Within DFT (r2SCAN), CsRb₂ZnF₆ (P2₁/c, No. 14) is found to have a Cs 5p orbital occupancy per atom of 5.9, a centre of gravity of the occupied Cs 5p states with respect to the Fermi energy of -5.51 eV, a Rb 4p orbital occupancy per atom of 6.0, a centre of gravity of the occupied Rb 4p states with respect to the Fermi energy of -7.94 eV, a Zn 3d orbital occupancy per atom of 9.7 and a centre of gravity of the occupied Zn 3d states with respect to the Fermi energy of -4.53 eV.
TiSb(PO₄)₃ (R3c, No. 161) was studied in DFT (r2SCAN), where its Ti-site V_zz equals 0.82 ×10²¹ V/m², its asymmetry parameter of the electric field gradient at Ti equals 0.00, its magnitude of C_Q(Ti) equals 4.90 MHz, its highest nuclear quadrupole resonance frequency of titanium equals 1.05 MHz, its Sb-site V_zz equals 0.78 ×10²¹ V/m² and its asymmetry parameter of the electric field gradient at Sb equals 0.00.
Within DFT (r2SCAN), CrIr₃ (Pm3̄m, No. 221) is found to have a reflectance trough wavelength of 660 nm and a reflectance at the dip minimum of 58 %.
Within r2SCAN with HSE06 band edges, Sᵢ in cubic ZrOS is found to have a zero-phonon line energy E_ZPL for capture of an electron by the defect with charge +2 of 2.70 eV, a relaxation energy for electron capture in charge state +2 of 1.27 eV, a PL peak position for radiative electron capture by the +2 charge state of 1.43 eV and an emission linewidth at 300 K for electron capture by the +2 charge state of 0.64 eV.
Within PBEsol+D3(BJ), C₁₀H₆Br₂AgI₄N₂ (P1̄, No. 2) (under 1 GPa pressure) is found to have a calculated energy band gap of 0.00 eV.
Within r2SCAN+rVV10, a (110) slab of orthorhombic FeSi₂ is found to have an E_vac − E_CBM (semilocal DFT) of 4.10 eV and an E_vac − E_VBM (semilocal DFT) of 5.07 eV. In the lab, FeSi2 (β, Cmce) shows a surface ionisation energy of 4.71 eV (n-type epitaxial film, photoelectron threshold).
β-Sn ((100) plane strained biaxially by +0.8%) was studied in GFN1-xTB (tight binding) (remark: doubtful), where its atomic volume equals 21.4 Å^3/atom. Measurements on unstrained Sn (I41/amd) find a volume of 27.05 Å³/atom (diffraction).
Ca3Ti2Si3O12 (Ia-3d) was studied in r2SCAN+U, where its largest magnetic moment from the spin density integrated over an atomic sphere equals 0.72 μ_B, its average spin splitting in the highest 1 eV of occupied states equals 0.000 eV, its average spin splitting in the lowest 1 eV of unoccupied states equals 0.00 eV and its stabilization energy of the best altermagnetic state over the best competing magnetic state equals 0.5 meV per magnetic atom.
MnInAl₂ (P4/nmm, No. 129) was studied in DFT (r2SCAN), where its formation energy equals -0.17 eV per atom.
CrP₄ (C2/c, No. 15) was studied in AM05, where its spin moment per Cr atom equals 0.00 μ_B.
tetragonal Al₂S₃ was studied in DFT (r2SCAN), where its ab-plane effective electron mass equals 0.34 mₑ and its m_e*[001] equals 0.63 mₑ.
Within PBEsol against the same mixture relaxed again, Ca18Mg5PtO24 (P-1) (compare: mixture) is found to have an energy above the competing phase assemblage at the GGA-PBEsol level of 97 meV per atom.
MoSSe monolayer (S side down)/TiSe₂ was studied in r2SCAN+rVV10, where its unrelaxed interfacial cleavage energy equals 0.279 J m⁻², its vertical distance between the monolayer and the surface equals 3.36 Å, its contact work function equals 5.52 eV and its vacuum-level shift ΔE_vac upon sheet adsorption equals -0.802 eV.
K2Sn2Se5 (C2/c) (at 300 K) was studied in r2SCAN+rVV10, where its intragranular κ_lat along the a axis (grain size 100 nm) equals 0.56 W/(m·K), its lattice thermal conductivity along the b axis within a single 100 nm grain equals 0.41 W/(m·K) and its c-axis lattice thermal conductivity of a single 100 nm grain equals 0.64 W/(m·K).
Pb₅Zr₃Ti₂O₁₅ (Cmm2, No. 35) was studied in DFT (r2SCAN), where its spontaneous polarization P_s equals 86.6 μC/cm2, its upper bound on the polarization switching barrier equals 39.8 meV per atom, its upper bound on the polar well depth equals 39.8 meV per atom, its upper bound on the ideal switching field equals 8.2 MV/cm and its energy of the nonpolar reference structure relative to the polar phase equals 39.8 meV per atom. In the lab, PbZr0.6Ti0.4O3 (alloy, perovskite) shows a spontaneous polarisation of 26.1 μC/cm² (saturation polarisation, sputtered film).
orthorhombic SmCoO₃ was studied in r2SCAN+U, where its DOS effective mass m_d* of the conduction band equals 3.5 mₑ, its 300 K effective density of conduction-band states N_C equals 1.7e+20 cm^-3, its energy distance from the lowest conduction band to the next equals 0.00 eV, its hole effective mass m_p* equals 5.1 mₑ, its m_h* (DOS) equals 11 mₑ and its effective density of states for holes at T = 300 K equals 9.4e+20 cm^-3.
Holes in Ba2CaTeO6 (Fm-3m) was studied in HSE06 + spin-orbit coupling, where its Seebeck coefficient at 300 K and a carrier concentration of 1e+18 cm⁻³ equals 752 μV K⁻¹, its Seebeck coefficient at 300 K and a carrier concentration of 1e+19 cm⁻³ equals 554 μV K⁻¹, its Seebeck coefficient at 300 K and a carrier concentration of 1e+20 cm⁻³ equals 357 μV K⁻¹ and its Seebeck coefficient at 300 K and a carrier concentration of 1e+21 cm⁻³ equals 169 μV K⁻¹.
Electrons in BiSbTe3 (P2/m) was studied in r2SCAN + spin-orbit coupling (remark: The undoped crystal's own electrons and holes change the coefficient by 10 μV/K or more up to 10¹⁹ per cm³ at 300 K, up to 10¹⁹ at 600 K and up to 10²⁰ at 900 K, and the second set's often at heavier doping and lower temperature too. Those values, of which some even have their sign reversed, hang on the gap, and on giving electrons and holes the same relaxation time. r2SCAN usually makes a gap too narrow. HSE06 gives these bands a gap of 0.12 eV), where its maximum PF/τ at 600 K with a Seebeck coefficient of at least 100 μV/K in magnitude equals 9.8 ×10¹⁰ W/(m K² s).
Within DFT (r2SCAN), YNiSi (Pnma, No. 62) is found to have an absorption cross section per particle volume (C_abs/V) for a small sphere immersed in water, 400 to 700 nm of 16 μm²/μm³ and an absorption cross section per particle volume (C_abs/V) for a small sphere immersed in water, 700 to 1350 nm of 7.2 μm²/μm³.
V_Se× in Sr₂Cu₃Se₂O₂ (I4/mmm, No. 139) (36-site supercell, all Δμ = 0 relative to the elemental phases) was studied in r2SCAN+D3(BJ) (remark: doubtful: it includes the strain energy of another functional's geometry), where its defect formation enthalpy ΔH_f equals 3.30 eV.
Tm₅Bi₃ (Pnma, No. 62) was studied in r2SCAN+rVV10, where its shortest Tm–Bi bond length equals 3.01 Å.
Within DFT (r2SCAN), Ca₄PtZn (C2/c, No. 15) is found to have an absorptive part of the interband relative permittivity at 3 eV of 2.3 and an absorptive part of the interband relative permittivity at 5 eV of 3.7.
WV₂S₂Se₄ (Cm, No. 8) was studied in MS0, where its D(E) averaged from about 0.2 eV below to about 0.2 eV above E_F equals 0.204 states/eV per atom, its spin polarization near the Fermi level equals 4.06 % and its highest spin moment of any atom equals 1.158 μ_B.
La₄SiSe₂S (P2/m, No. 10) was studied in DFT (r2SCAN), where its superconducting Tc (mu* = 0.10) equals 0.00 K and its superconducting Tc (mu* = 0.16) equals 0.00 K.
NdNi₂Ge₂ (I4/mmm, No. 139) was studied in DFT (r2SCAN), where its CIELAB lightness L* equals 68, its CIELAB a* (+ red, − green) equals 0.00, its color parameter b* equals -3 and its C* value in CIELAB color space equals 3.
Within DFT (r2SCAN), Ti2Rh2SbAs (Pm) is found to have a single-crystal elastic constant C46 of 10.1 GPa.
The (001) surface of HfNiPtCu (I-4m2) (ending in HfCu over NiPt and, on the other side, ending in NiPt over HfCu) was studied in DFT (r2SCAN), where its surface energy averaged over both terminations equals 2.30 J m⁻² and its isotropic part of the mean tensile surface stress equals 2.6 N/m.
Within DFT (r2SCAN), weberite-type Ag₂ZnAlF₇ is found to have a formation energy of -2.57 eV per atom.
Within DFT (r2SCAN), Ni₆Pt₅Ge (Immm, No. 71) is found to have a Ge-site V_zz of 5.25 ×10²¹ V/m², an asymmetry parameter of the electric field gradient at Ge of 0.00, a magnitude of C_Q(Ge) of 24.9 MHz and a highest nuclear quadrupole resonance frequency of germanium of 4.14 MHz.
Within hybrid DFT (HSE06), Ca_Ag× (next to 5 Ag, 3 Ca and 4 Zn) in Ca₂Ag₅Zn₅ (Pmmm, No. 47) (24-site supercell, all Δμ = 0 relative to the elemental phases) (remark: doubtful: it includes the strain energy of another functional's geometry) is found to have a defect formation enthalpy ΔH_f of 1.20 eV.
Within DFT (PBEsol), PdMg₅ (P6̄2m, No. 189) is found to have a c-axis resistivity scaling figure of merit (ρ_0λ) of 10.66 10⁻¹⁶ Ω m².
Zn0.8125Mg0.1875Se0.1875Te0.8125/GaSb on GaSb(110) was studied in HSE06 + spin-orbit coupling, where its valence band discontinuity ΔE_v (positive if higher in Zn₀.₈₁₂₅Mg₀.₁₈₇₅Se₀.₁₈₇₅Te₀.₈₁₂₅) equals -1.018 eV, its calculated E_g(Zn₀.₈₁₂₅Mg₀.₁₈₇₅Se₀.₁₈₇₅Te₀.₈₁₂₅) equals 1.899 eV and its calculated E_g(GaSb) equals 0.593 eV.